First-principles data

orthorhombic YIrZn (Pnma) was studied in r2SCAN meta-GGA, where its mass per unit volume equals 10.19 g/cc, its energy relative to the most stable decomposition products equals -10 meV/atom, its atomisation energy per atom equals 4.99 eV/atom and its density of states at the Fermi level equals 0.47 per eV per atom. Within HSE06 hybrid DFT, a manganese atom occupying a palladium lattice site (4-fold site) in hexagonal Pd6Ge2S (P-62m) (16.7% Mn) (remark: doubtful: it relaxed to a cell whose proportions differ from the given one's by over 8%) is found to have a near-Fermi-level density of states (DOS, window half-width ≈ 0.4 eV) of 0.301 states/eV per atom, a spin polarization near the Fermi level of 24.13 %, a net μ_spin per cell of 3.462 μ_B and a largest local magnetic moment (spin contribution) of 4.064 μ_B. The (11-20) facet of trigonal BaLaAu2Sn2 (P-3m1) (4.8 Å film) was studied in HSE06 hybrid DFT, where its near-Fermi-level density of states (DOS, window half-width ≈ 0.2 eV) equals 0.701 states/eV per atom. Within r2SCAN+rVV10, the (001) facet of orthorhombic NaZnMoO4(OH) (Pnma) is found to have an E_surf of 0.63 J/m^2. orthorhombic WReSi (Pnma) was studied in r2SCAN meta-GGA, where its compression modulus equals 294 GPa. orthorhombic Mo2CoRh (Pmmm) was studied in r2SCAN meta-GGA, where its number of electrons in occupied 4d states per Mo atom equals 5.2, its band center ε_4d − EF of occupied Mo states equals -2.84 eV, its number of electrons in occupied 3d states per Co atom equals 7.7, its band center ε_3d − EF of occupied Co states equals -2.33 eV, its number of electrons in occupied 4d states per Rh atom equals 8.2 and its band center ε_4d − EF of occupied Rh states equals -3.26 eV. Within r2SCAN meta-GGA, the (103) facet of tetragonal BaMg2Ge2 (I4/mmm) (Mg termination above Ge) is found to have a vacuum work function of 3.31 eV. orthorhombic Ba3CaGe2 (Ibam) was studied in r2SCAN meta-GGA, where its mh* along c equals 0.33 mₑ, its effective hole mass parallel to a equals 0.38 mₑ and its hole eff. mass (b direction) equals 1.4 mₑ. rhombohedral Zn2Ga2O5 (R3m) was studied in r2SCAN meta-GGA, where its DOS effective mass md* of the conduction band equals 0.24 mₑ, its Nc at 300 K equals 2.9e+18 cm^-3, its ΔE to next CB equals 1.98 eV, its mh equals 2.4 mₑ, its valence-band density-of-states effective mass equals 7.2 mₑ and its Nv at 300 K equals 4.9e+20 cm^-3. Within r2SCAN + SOC, n-type carriers in rhombohedral Ba2NBr (R-3m) (remark: The undoped crystal's own electrons and holes change the coefficient by 10 μV/K or more up to 10¹⁸ per cm³ at 900 K, and the second set's often at heavier doping and lower temperature too. Those values hang on the gap, and on giving electrons and holes the same relaxation time. r2SCAN usually makes a gap too narrow. HSE06 gives these bands a gap of 1.90 eV) is found to have a maximum power factor divided by relaxation time at 300 K of 12 ×10¹⁰ W/(m K² s), a maximum power factor divided by relaxation time at 600 K of 32 ×10¹⁰ W/(m K² s) and a maximum power factor divided by relaxation time at 900 K of 55 ×10¹⁰ W/(m K² s). The (110) facet of orthorhombic LiSb3O4Cl2 (Amm2) (7.5 Å film) was studied in TM (remark: doubtful: it includes the strain energy of another functional's geometry), where its E_surf equals 0.53 J/m^2. Within DFT (PBEsol), trigonal HgZn3S2Se2 (P3m1) is found to have a formation enthalpy of -0.58 eV/atom. Within r2SCAN+rVV10, P63/mmc Ti3Al(0001) on P41212 SiO2(101) is found to have a shortest nearest-neighbor distance across the interface of 1.98 angstrom and an interface dipole potential of -1.75 eV. triclinic RbSb2Br7 (P-1) was studied in r2SCAN+rVV10, where its calculated smallest same-k valence-to-conduction gap with SOC equals 2.92 eV. Within r2SCAN meta-GGA, tetragonal HfPdAg (P4/nmm) is found to have an absorption cross section per unit volume of a small sphere in water from 400 to 700 nm of 12 μm²/μm³ and an absorption cross section per unit volume of a small sphere in water from 700 to 1350 nm of 6.8 μm²/μm³. monoclinic TaCl5 (C2/m) was studied in DFT (PBEsol), where its average volume per atom equals 29.7 Å³/atom. In the lab, it shows a volume of 26.38 Å³/atom (193 K, diffraction).